Simulation summary

GdRhBi [Pnma] by r²SCAN → density ρ 11.39 g/cm3, energy above the lowest-energy combination of other phases 15 meV atom⁻¹, cohesive energy 4.70 eV per atom, DOS(E$_{F}$) 0.55 per eV per atom
B3 ZnO by GW (G₀W₀@LDA) → calculated band gap 2.15 eV; vs experiment: band gap 3.27 eV (zinc blende)
Li$_{4}$BeTeI$_{4}$ [P3m1] by HSE06 → calculated band gap 3.63 eV
TaWGe$_{4}$ [P4/mmm] by r²SCAN → c$_{33}$ 380.5 GPa, c$_{44}$ 172.9 GPa, isotropically averaged Drude plasma energy 4.062 eV, basal-plane Drude plasma energy ħω_p 4.602 eV, intraband plasma energy for polarisation parallel to the c axis 2.670 eV, mean ρ$_{0}$ × λ over crystal directions 20.16 10⁻¹⁶ Ω m²
MnMoN2 [Pbcm] by r²SCAN → E$_{f}$ -0.64 eV per atom
CuSe [F-43m] by PBEsol → density ρ 6.02 g/cm3, DOS(E$_{F}$) 0.78 per eV per atom; vs experiment: CuSe (klockmannite (α), P63/mmc): density 5.99 g/cm³
TiAl$_{2}$GaO$_{6}$ [R3] by PBEsol → mean atomic volume 9.4 A^3/atom
Li$_{3}$NbO$_{4}$ [P6$_{3}$mc] by r²SCAN → high-frequency dielectric constant ε$_{∞}$ 3.04, wavenumber of the lowest optical phonon at the Γ point 107 cm^-1, highest optical phonon frequency for q → 0 including the nonanalytic term 859 cm^-1
ThOSe [P4/nmm] by r2SCAN, of the electrons alone → birefringence δ 0.131, refr. index 2.746
CaAu$_{2}$Si$_{2}$ [I4/mmm] by r²SCAN → mean atomic volume 18.9 A^3/atom; vs experiment: volume 18.70 Å³/atom (diffraction)
Cs$_{3}$AuSn$_{4}$ [Pmmn] by HSE06 → calculated direct gap E$_{g}$^dir 1.22 eV
Mo$_{5}$B$_{2}$Sb [I4/mcm], (0 0 1)-oriented surface by r2SCAN+rVV10 → WF 4.55 eV
ScGaN2 [P3m1] by PBEsol → total (electronic + ionic) dielectric constant 12.9
Sr$_{2}$CoO$_{4}$ [Ama2] by r2SCAN+U → density ρ 4.55 g/cm3, energy above the lowest-energy combination of other phases 37 meV atom⁻¹
Zr$_{2}$NiPt$_{5}$ [P4/mmm] by phonons alone in r2SCAN, at 300 K → electron MFP at 300 K from r²SCAN 70.8 nm
Sn$_{3}$Ir$_{2}$Te$_{3}$ [R$\bar{3}$] by HSE06 → calculated direct gap E$_{g}$^dir 0.63 eV, calculated SOC-corrected band gap 0.65 eV
Ni3In2S2 [P-3m1], no spin by r²SCAN → E$_{f}$ -0.26 eV per atom
PdTe2 [P-3m1] by r2SCAN+rVV10 → solar absorptance α$_{s}$ (flat surface) 25 %, Q$_{LSP}$ (−ε′/ε″) at 633 nm 1.05, spectral reflectance at 633 nm 78 %, visible light transmittance of a film 10 nm thick 21 %, ΔR between polarizations at 633 nm 6 points, mean interband contribution to Im ε between 800 and 2500 nm 51.5
alpha2-Ti$_{3}$Al, under 3 GPa pressure by PET-OMAD-S (machine-learned potential) → c$_{44}$ 56.09 GPa, Poisson's ratio from the Hill-averaged bulk and shear moduli 0.333, polycrystalline longitudinal sound velocity 6.258 km/s, aggregate shear-wave velocity V$_{S}$ 3.134 km/s, Θ$_{D}$ (elastic) 417.9 K; vs experiment: Ti3Al (P63/mmc) at ambient pressure: C44 64.1 GPa (single crystal, rectangular parallelepiped resonance), Poisson's ratio 0.31 (polycrystal, 298 K), Debye temperature 495 K (polycrystal, calorimetric, specific heat)
SrPbTi$_{2}$O$_{6}$ [Pmc2$_{1}$] by r²SCAN → total magnetic moment per atom 0.00 Bohr magnetons per atom
Tl$_{2}$Ba$_{2}$AgO$_{6}$ [I4/mmm] by r²SCAN → mean atomic volume 17.3 A^3/atom
K$_{3}$InSiS$_{4}$ [P2$_{1}$] by r²SCAN → density ρ 2.48 g/cm3, cohesive energy 3.54 eV per atom
CdHgZnTe3 [Imm2], -3% biaxial strain in the (001) plane by GLLB-SC → harmonic average of the effective mass of holes over crystal directions 0.106 mₑ
GeSi$_{3}$ [P3m1] by PBE → mean atomic volume 21.3 A^3/atom